crystal, space group, system, functional, result, observed
hexagonal NbSeTe, P6_3mc, "2D form, 3L", rev-vdW-DF2, cleavage energy 0.42 J/m2, -
L12 FePd3, -, -, DFT (PBE), lead of parallel spins with both orders on one structure 50.8 meV per magnetic atom; change of the lead of parallel spins for each 1% more volume 0.63 meV per magnetic atom; excess volume of parallel spins over the opposed order 0.10 %; size of the moments with parallel spins over that in the opposed order 1.25, -
trigonal Ga2NP, P3m1, -, PET-OMAD-S (machine-learned potential), formation energy -0.25 eV/atom, -
hexagonal Ti, P6/mmm, P = 12 GPa, DFT (r2SCAN), lowest optical phonon at the zone centre (negative if imaginary) 161.8 cm⁻¹; resistivity from phonons at 300 K (in the basal plane) 44.10 μΩ cm; resistivity from phonons at 300 K (along c) 42.42 μΩ cm; electron-phonon coupling constant λ 0.454; electrons' mean free path at 300 K 3.460 nm, "Ti (P63/mmc) at ambient pressure: resistivity = 45.35 μΩ cm (single crystal, in the basal plane, 273 K), resistivity = 48 μΩ cm (single crystal, along c, 273 K), electron–phonon coupling constant = 0.38 (empirical, from tunnelling, Tc and specific heat)"